FeCrO3 [R-3] by r2SCAN+U => B/G 2.16, compressional wave velocity 8.31 km/s, transverse elastic wave velocity v<sub>t</sub> 4.44 km/s, mean acoustic wave velocity 4.96 km/s, T<sub>D</sub> 687 K, amorphous limit of the lattice thermal conductivity 2.1 W/m-K
triclinic IrNi<sub>4</sub>Rh<sub>7</sub> [P-1] by r²SCAN => maximum ρλ over the transport axes 8.78 ×10⁻¹⁶ Ω m², current spin polarization -25 %
film of Au(100) on δ-NbN(100) by r2SCAN+rVV10 => work of separation W<sub>sep</sub> 1.93 J/m^2, shortest nearest-neighbour distance across the interface 2.55 Å, contact potential difference (CPD) 1.91 eV
alpha-quartz O<sub>2</sub>Si, (Ge<sub>Si</sub>–Sn<sub>Si</sub>) defect complex by HSE (remark: shallow levels aren't counted) => most positive stable charge state 0 e
CuGaBrCl3 [P1], at 300 K by r2SCAN+rVV10 => lattice thermal conductivity along the a axis 0.63 W/m-K, κ<sub>lat</sub> (b axis) 0.63 W/m-K, κ<sub>lat</sub> (c axis) 0.96 W/m-K
hexagonal CaS [P6<sub>3</sub>/mmc] by HSE => calculated minimum direct energy gap 3.98 eV, calculated E<sub>gap</sub> with SO coupling 3.64 eV; vs expt.: CaS (Fm-3m): smallest direct gap = 5.3 eV, band gap = 4.4 eV (indirect)
monoclinic CsO<sub>9</sub>S<sub>2</sub>V [P2<sub>1</sub>/c] by r²SCAN => electron effective mass along b 3.5 m_0
tetragonal MoSiTi<sub>2</sub> [P4<sub>2</sub>/mmc] by GGA-PBEsol => density of states N(E) averaged over approximately E<sub>F</sub> ± 0.2 eV 1.298 states/eV per atom, Voigt–Reuss–Hill shear modulus 69.14 GPa, E<sub>Hill</sub> 183.8 GPa, elastic modulus C<sub>11</sub> 282.5 GPa, elastic modulus C<sub>12</sub> 135.0 GPa, elastic modulus C<sub>13</sub> 108.5 GPa
hexagonal Rn [P6<sub>3</sub>/mmc] by DFT-LDA => volume 54.8 Å^3/atom
trigonal NbO<sub>6</sub>SrV [P3] by r²SCAN => bandgap (r2SCAN, SOC not included) 3.23 eV
CuPtF6 [P-1] by HSE => volume 12.8 Å^3/atom; vs expt.: volume = 12.28 Å³/atom (diffraction)
tetragonal GeNi [P4/nmm], keeping the NiSi lattice by DFT-LDA => frequency of the lowest Γ-point optical mode (negative values denote imaginary frequencies) 158.7 cm^-1
K2NaEuCl6 [R-3m] by r2SCAN+rVV10 => electron DOS effective mass 3.2 m_0, 300 K effective density of conduction-band states N<sub>C</sub> 1.4e+20 per cm³, energy separation to the next conduction band of the same spin 4.93 eV, spin splitting between the conduction band edges 4.00 eV, hole effective mass 4.3 m_0, valence band DOS mass 5.5 m_0
tetragonal Cu<sub>2</sub>MnSn [I4/mmm] by DFT-LDA (remark: not the ground state) => net magnetization 0.00 μB/atom; vs expt.: Cu2MnSn (Heusler, Fm-3m): saturation moment per atom = 1.03 μB (0 K)
monoclinic AgAu<sub>2</sub>Ca<sub>8</sub> [Cm] by r²SCAN => plasma frequency ω<sub>p</sub> 2.51 eV, v<sub>F</sub>,rms 3.17 ×10⁵ m/s, ρ<sub>0λ</sub> product 27.4 ×10⁻¹⁶ Ω m², ω<sub>p</sub>,min 2.35 eV, Drude plasma energy (maximum over directions) 2.67 eV, ρ<sub>0λ</sub> along the best axis 24.9 ×10⁻¹⁶ Ω m²
monoclinic C<sub>4</sub>H<sub>9</sub>NO<sub>4</sub>Se [Pc] by rVV10 => hole eff. mass (directional harmonic avg.) 2.252 m_0